{"compound": "hafnium diselenide", "space_group": "R-3m, #166", "method": "GW (G0W0 from r²SCAN)", "theoretical band gap [eV]": 1.38, "measured": "HfSe2 (CdI2-type layered hexagonal, P-3m1): band gap 1.22 eV (single crystal, 300 K, optical absorption)"}
{"compound": "KScCl4 (potassium scandium chloride)", "space_group": "Pbcn, #60", "method": "r²SCAN+rVV10", "theoretical band gap [eV]": 4.40}
{"compound": "graftonite ferrous phosphate", "space_group": "P2_1/c, #14", "method": "HSE06 hybrid DFT", "theoretical band gap [eV]": 3.80}
{"compound": "ordered Mg0.25Cd0.75Te", "space_group": "Pmm2, #25", "system": "shear strain of +1.2% between the [001] and [010] directions", "method": "TASK", "theoretical band gap [eV]": 2.41}
{"compound": "NbPt5Pd2 intermetallic", "space_group": "I4/mmm, #139", "method": "HSE06 hybrid DFT", "theoretical band gap [eV]": 0.00}
{"compound": "beta-SnSe", "space_group": "Cmcm", "method": "GW (G0W0 from HSE06)", "theoretical band gap [eV]": 0.72, "measured": "SnSe (B29, Pnma): band gap 0.88 eV"}
{"compound": "BeSb2O6", "space_group": "P42/mnm", "method": "HSE06 hybrid DFT", "theoretical band gap [eV]": 3.46}
{"compound": "BaV4O10·4H2O", "space_group": "P-1, #2", "method": "r²SCAN+U", "theoretical band gap [eV]": 1.72}
{"compound": "Ti2PtAl3 intermetallic", "space_group": "P3m1, #156", "method": "vdW-DF-cx", "theoretical band gap [eV]": 0.00}
{"compound": "ordered ZnSe0.5S0.5", "space_group": "P3m1, #156", "method": "GW (G0W0 from r²SCAN)", "theoretical band gap [eV]": 3.05}
{"compound": "Hf2Co6B (hafnium cobalt boride)", "space_group": "Fm-3m, #225", "system": "ε_biax = +1.5% in the (001) plane", "method": "WC", "theoretical band gap [eV]": 0.00}
{"compound": "Nd3Al5O12", "space_group": "Ia-3d", "method": "HSE06 hybrid DFT", "remark": "4f levels left out", "theoretical band gap [eV]": 5.45}
{"compound": "Ga4Al2SbAs5", "space_group": "C2, #5", "method": "HISS", "theoretical band gap [eV]": 0.00}
{"compound": "Zr4S5Te3", "space_group": "Pm", "method": "rev-vdW-DF2", "theoretical band gap [eV]": 0.00}
{"compound": "strontium zinc oxide", "space_group": "P3_121, #152", "method": "optB86b-vdW", "theoretical band gap [eV]": 2.27, "measured": "SrZnO2 (Pnma): band gap 3.95 eV (nanostructure, optical absorption edge)"}
{"compound": "LaAu5Ga2Sn", "space_group": "P4/mmm", "method": "HSE06 hybrid DFT", "theoretical band gap [eV]": 0.00}